DFT results

## SnPd2Au in P-6m2
MACE-MPA-0 (machine-learned potential) results
mean atomic volume: 18.5 A^3/atom

## BeZnS2 in P-4m2, -2.4% uniaxial strain along [001]
PBE results
mean atomic volume: 17.1 A^3/atom

## AgAlS2 in R-3m
r2SCAN+rVV10 results
mean atomic volume: 17.1 A^3/atom
lab value: AgAlS2 (P3m1): volume = 18.14 Å³/atom (diffraction)

## Zr2VN3 in I4/mmm
LDA results
remark: not the ground state; doubtful
mean atomic volume: 10.6 A^3/atom